We ran DFT (r2SCAN) on SrCa2SnTe4 (Pmm2) and found that its formation energy from the elements is -1.51 eV atom⁻¹. We ran DFT-PBEsol on tetragonal Ba4 O5 Zn1 (I4) and found that its formation energy from the elements is -2.19 eV atom⁻¹. When triclinic Cu1 W1 (P-1) is calculated with r2SCAN+SOC, the formation energy from the elements is 0.43 eV atom⁻¹. We ran DFT (LDA) on monoclinic Ga1 In1 Po1 Se2 (Cc) and found that its formation energy from the elements is -0.41 eV atom⁻¹. When monoclinic Be1 N4 Si2 Zn1 (Pc) is calculated with DFT (r2SCAN), the formation energy from the elements is -1.15 eV atom⁻¹. We ran hybrid DFT (HSE06) on orthorhombic S2 Sn1 Sr1 (Amm2) (remark: doubtful: it includes the strain energy of another functional's geometry) and found that its formation energy from the elements is -1.34 eV atom⁻¹. When monoclinic S5 Si1 Y5 (C2/m) is calculated with DFT (r2SCAN), the formation energy from the elements is -2.13 eV atom⁻¹. We ran vdW-DF-C09 on post-perovskite CaRhO3 (remark: doubtful: it includes the strain energy of another functional's geometry) and found that its formation energy from the elements is -2.11 eV atom⁻¹. As measured, KI (Fm-3m) has a formation enthalpy of -327.9 kJ/mol, or -1.699 eV/atom (compiled standard enthalpy). When KI (Fm-3m) is calculated with B3LYP, the formation energy from the elements is -1.72 eV atom⁻¹. We ran DFT (r2SCAN) on monoclinic Ge2 Hg2 Si1 (Cm) and found that its formation energy from the elements is 0.27 eV atom⁻¹. Measurements on LuH2 (Fm-3m) find a formation enthalpy of -49.5 kcal/mol (from dissociation pressures). When fluorite-type LuH2 (Fm-3m) is calculated with vdW-DF3-opt2, the formation energy from the elements is -0.72 eV atom⁻¹. We ran DFT (r2SCAN) on orthorhombic Al2 Au3 Sr1 (Pnma) and found that its formation energy from the elements is -0.70 eV atom⁻¹. When rhombohedral Al1 Bi1 Mg2 O6 (R3) is calculated with hybrid DFT (HSE06), the formation energy from the elements is -2.18 eV atom⁻¹. When trigonal C1 Ge6 Sc10 (P-31m) is calculated with DFT (r2SCAN), the formation energy from the elements is -0.94 eV atom⁻¹. When monoclinic Ca2 Se4 Ti1 (Cm) is calculated with DFT (r2SCAN), the formation energy from the elements is -1.82 eV atom⁻¹. Measurements on S2 Ti1 (P-3m1) find a formation enthalpy of -407 kJ/mol (powder, thermochemical tables of Kubaschewski et al.). When trigonal S2 Ti1 (P-3m1) is calculated with HSE06+D3, the formation energy from the elements is -1.47 eV atom⁻¹. We ran DFT-PBEsol on hexagonal Li5 Pt1 (P-62m) and found that its formation energy from the elements is -0.24 eV atom⁻¹. We ran DFT (r2SCAN) on tetragonal Au3 Ge4 La2 Mg1 (P-4m2) and found that its formation energy from the elements is -0.66 eV atom⁻¹. When triclinic Cu1 Li1 O2 Sr1 (P-1) is calculated with DFT (r2SCAN), the formation energy from the elements is -1.90 eV atom⁻¹. When trigonal Ba1 Cr4 O8 Sr1 (P-31m) is calculated with DFT-PBEsol, the formation energy from the elements is -2.07 eV atom⁻¹. When AgInS2 (Pmn21) is calculated with hybrid DFT (HSE06) (remark: doubtful: it includes the strain energy of another functional's geometry), the formation energy from the elements is -0.47 eV atom⁻¹. We ran r2SCAN+rVV10 on a random alloy of GaSe0.5S0.5 (P63/mmc) and found that its formation energy from the elements is -0.72 eV atom⁻¹. When triclinic Mo6 S8 Sc1 (P1) is calculated with DFT (r2SCAN), the formation energy from the elements is -1.02 eV atom⁻¹. When Sc2PdCu2 (I4/mmm) is calculated with DFT (r2SCAN), the formation energy from the elements is -0.50 eV atom⁻¹. When hexagonal ordered MgTe0.25Se0.75 (P63mc) is calculated with DFT (r2SCAN), the formation energy from the elements is -1.36 eV atom⁻¹. When orthorhombic Ge1 Pd2 Y1 (Pnma) is calculated with DFT (r2SCAN), the formation energy from the elements is -0.94 eV atom⁻¹. When Zn2Cd2SSe2Te (Amm2) is calculated with DFT-PBEsol, the formation energy from the elements is -0.54 eV atom⁻¹. When SrRuIn4 (Cmcm) is calculated with DFT (r2SCAN), the formation energy from the elements is -0.30 eV atom⁻¹. When tetragonal Ba2 O5 P2 (P4/mmm) is calculated with DFT (r2SCAN), the formation energy from the elements is -1.93 eV atom⁻¹. When orthorhombic As1 Ga1 Sc2 (Cmcm) is calculated with DFT (r2SCAN), the formation energy from the elements is -1.13 eV atom⁻¹. We ran DFT (r2SCAN) on Ti3TaIn2 (P4/mmm) and found that its formation energy from the elements is -0.19 eV atom⁻¹. When Ba2InTeSe5 (Cmc21) is calculated with r2SCAN+rVV10, the formation energy from the elements is -1.28 eV atom⁻¹.